composition, source, unit-cell volume
"Ba5Cr5O14 (P-3m1, 24 atoms per cell, 280 K, neutron powder diffraction)", experimental, "339.1 Å³, or 14.13 Å³ per atom"
"MgTe (zincblende, F-43m, 8 atoms per cell)", experimental, "264.6 Å³, or 33.08 Å³ per atom"
"Cd(OH)Cl (CdI2 type, P63mc, Z = 2)", experimental, "119.1 Å³, or 14.89 Å³ per atom"
"HC2I (P212121, 48 atoms per cell, 161 K, diffraction)", experimental, "893.7 Å³, or 18.62 Å³ per atom"